At the r2SCAN+rVV10 level, Rb2S3(110) grown on MnO(100) shows a work of separation of 0.40 J/m², a shortest distance across of 2.58 Å and an interface dipole of -0.77 eV. At the r2SCAN shifted to the HSE06 gap level, Cu6SnO8 [Fm-3m] shows a direct absorption at 589 nm of 0.00 per μm and an efficiency of an ideal solar cell 0.5 μm thick by direct absorption of 12.5 %. According to r2SCAN and r2SCAN+rVV10, ZnIn2TeSe3 [P1] (remark: signs depend on the cell's orientation) has an electrons' part of the Pockels coefficient (r63) of 3.80 pm/V, an electrons' part of the Pockels coefficient (r52) of 3.84 pm/V, an electrons' part of the Pockels coefficient (r41) of 3.82 pm/V, an electrons' part of the Pockels coefficient (r13) of 0.40 pm/V, an electrons' part of the Pockels coefficient (r43) of 0.39 pm/V and an electrons' part of the Pockels coefficient (r22) of 0.36 pm/V. According to r2SCAN+rVV10, K2Ca2USe6 [C2/m] has a mean Bader basin volume (K) of 22.2 Å³, a mean Bader basin volume (Ca) of 13.9 Å³, a mean Bader basin volume (U) of 18.7 Å³ and a mean Bader basin volume (Se) of 40.2 Å³. At the r2SCAN with HSE06 band edges level, Ca5Si3 on top of Si(100), with Pt segregated at the interface (remark: this method failed its lab check) shows an electron barrier of 0.79 eV and a hole barrier of 0.33 eV. At the r2SCAN level, FeGe2 [Fm-3m] shows a magnetic moment of 0.00 μB per atom. At the GW (G₀W₀@r2SCAN) level, CaIn2O4 [Fd-3m] shows a calculated band gap of 4.04 eV. Experiment gives CaIn2O4 (orthorhombic, Pnma) a band gap of 3.88 eV (powder, diffuse reflectance). According to r2SCAN, V2Ni6Rh [C2/m] has a resistivity times mean free path along worst axis of 16.0 ×10⁻¹⁶ Ω m². At the r2SCAN level, Mg5Pt [Cmcm] shows a volume of 21.1 Å³ per atom. At the r2SCAN+rVV10 level, In4AsP3 [P-43m] shows a mean Bader charge (In) of 0.93 e, a mean Bader charge (As) of -0.86 e and a mean Bader charge (P) of -0.96 e. According to r2SCAN+rVV10 shifted to the HSE06 gap, Cs2Cu2CdBr6 [C2/m] has a refractive index at 589 nm (nearly perpendicular to the ab plane) of 2.05, a refractive index at 589 nm (along b) of 2.21 and a refractive index at 589 nm (at 5° from a) of 2.25. At the r2SCAN level, MnFe6Co [R-3m] shows a reflectance (450 nm) of 49 %, a reflectance (550 nm) of 52 %, a reflectance (633 nm) of 56 % and a reflectance (650 nm) of 56 %. At the r2SCAN level, KCe(CO3)(PO4) [P2_1] shows an energy above hull of 24 meV/atom, a cohesive energy of 5.76 eV/atom and a density of 3.51 g/cm³. According to PBEsol, Na3In2GaO6 [C2/m] (in the Ag3In2GaO6 lattice) has a lowest optical phonon at the zone centre (negative if imaginary) of -143.1 cm⁻¹. At the r2SCAN+U level, ε-TiO shows a volume of 10.5 Å³ per atom. As measured, TiO (Fm-3m) has a volume of 9.11 Å³/atom (diffraction). According to r2SCAN, ErPdPb [P-62m] has a resistivity times mean free path along worst axis of 67.4 ×10⁻¹⁶ Ω m². At the r2SCAN level, Ti4CoNiP2 [Pm] (remark: metallic, and in good metals electrons carry most of the heat) shows a bulk over shear modulus of 1.90, a longitudinal sound speed of 7.32 km/s, a transverse sound speed of 4.07 km/s, a mean sound speed of 4.53 km/s, a Debye temperature of 562 K and a minimum lattice thermal conductivity of 1.5 W/(m K). According to r2SCAN, Ca2Cu9Zn3 [C222] has a mean interband ε2 from 800 to 2500 nm of 47. According to r2SCAN+U, PbFe3(PO4)(SO4)(OH)6 [R3m] has a density of 4.28 g/cm³ and an energy above competing phases of -8 meV/atom. When it is measured, the density is 4.295 g/cm³ (corkite). According to r2SCAN+rVV10, CsNaHgTe2 [I-4m2] has a mean Bader charge (Cs) of 0.78 e, a mean Bader charge (Na) of 0.82 e, a mean Bader charge (Hg) of 0.04 e and a mean Bader charge (Te) of -0.82 e. According to G0W0+BSE, GaVO4 [C2/m] has a binding energy of the lowest direct exciton of 1.036 eV, an energy of the lowest bright exciton of 3.752 eV and a refractive index at 589 nm with excitons of 2.244. According to MACE-MPA-0 (machine-learned potential), MnRu4Pb3 [I4/mmm] (-0.8% equibiaxial strain in (001)) has a volume of 17.1 Å³ per atom. According to r2SCAN, TiAl2 on CdZnTe2(001) has an interface energy of 1.00 J/m². At the r2SCAN with HSE06 band edges level, a Fe-on-Sc substitution in Sc2SeS2 [Immm] shows a zero phonon line (hole capture at charge -1) of 1.14 eV, a relaxation energy (hole capture at charge -1) of 0.32 eV, a mean phonon energy (hole capture at charge -1) of 32 meV, a lower bound on the Huang Rhys factor (hole capture at charge -1) of 10.0, a classical barrier to nonradiative capture (hole capture at charge -1) of 0.51 eV and an emission peak if radiative (hole capture at charge -1) of 0.82 eV.